Computed values

Crystal, Symmetry, Case, Functional, Remark, Result, experiment
Zn₂CaP₂, P3̄m1, -1.5% biaxial strain in the (0001) plane, PET-OMat-S (machine-learned potential), -, average volume per atom 19.0 Å^3/atom, unstrained Zn2CaP2 (P-3m1): volume 19.31 Å³/atom (diffraction)
NbRh2Au, P4/mmm, -, r2SCAN meta-GGA, -, mean atoms-in-molecules (AIM) charge on Nb 1.53 e; mean atoms-in-molecules (AIM) charge on Rh -0.43 e; mean atoms-in-molecules (AIM) charge on Au -0.67 e, -
CeUO5, C2/c, -, r2SCAN meta-GGA, -, E_hull 47 meV per atom; atomisation energy per atom 6.77 eV atom⁻¹; mass density 6.77 g/cm^3; E_form (SOC) -3.438 eV atom⁻¹, -
4H-ZnS, -, -, r2SCAN meta-GGA, -, B/G ratio 2.20; longitudinal acoustic velocity 5.52 km s⁻¹; shear-wave speed cs 2.93 km s⁻¹; Debye velocity 3.28 km s⁻¹; Debye temperature θD 362 K; minimum lattice thermal conductivity 0.87 W/(m K), "ZnS (phase not stated): Debye temperature 315 K; ZnS (sphalerite, F-43m): longitudinal speed of sound 5.38 km/s, transverse speed of sound 2.56 km/s"
WCo4Al3, I4/mmm, on the lattice of WRu4Al3, HSE06 hybrid DFT, doubtful; without LO-TO splitting, highest Γ-point phonon frequency 298 1/cm, -
cassiterite (SnO₂), -, F_O–Ta_Sn, PBE0, -, binding energy of the complex for (F_O-Ta_Sn)•• from F_O• + Ta_Sn• (energy released on pairing) -0.37 eV, -
CuC₂NH₂Br, P1̄, +2.4% biaxial strain in the (010) plane, r²SCAN+D3(BJ), -, unit-cell parameter a 3.876 Å; lattice constant b 6.683 Å; lattice parameter c 7.918 Å; mass density 3.233 g/cm^3; mean nearest-neighbour (NN) spacing 1.447 Å; shortest H nearest-neighbour distance 1.083 Å, "CuC2NH2Br (P-1): a = 3.901, b = 6.928, c = 7.731 Å (120 K, X-ray diffraction, on the paper's own axes)"
chalcopyrite ZnGeSb₂, I4̄2d, -, r²SCANh, -, theoretical direct band gap 0.60 eV; mass density 5.60 g/cm^3; energy relative to the most stable decomposition products 18 meV per atom, -